Calculated properties

As measured, RbLuS2 (R-3m) has a band gap of 4.0 eV (doped, band edge in photoluminescence excitation).
Q: What does HSE06 hybrid DFT give for rhombohedral RbLuS₂ (R3̄m)?
A: The calculated E_gap is 3.22 eV.

Q: What does r2SCAN meta-GGA give for the CoAl/GaN(101̄0) interface?
A: The γ_int is 2.03 J m⁻².

Q: What does r2SCAN meta-GGA give for tetragonal Ir₂RhCu (P4mm)?
A: The e-ph resistivity at 300 K (I ∥ ab) is 6.859 μΩ cm, the c-axis ρ_e-ph at 300 K is 7.300 μΩ cm, the electron-phonon coupling constant λ is 0.233 and the 300 K electron mean free path is 11.09 nm.

Task: estimate the r2SCAN + spin-orbit coupling result for negative charge carriers (e⁻) in trigonal Hf₂N₂S (P3̄m1).
Answer: peak τ-scaled power factor σS²/τ at 300 K 6.1 ×10¹⁰ W/(m K² s), peak τ-scaled power factor σS²/τ at 600 K 17 ×10¹⁰ W/(m K² s) and peak τ-scaled power factor σS²/τ at 900 K 31 ×10¹⁰ W/(m K² s)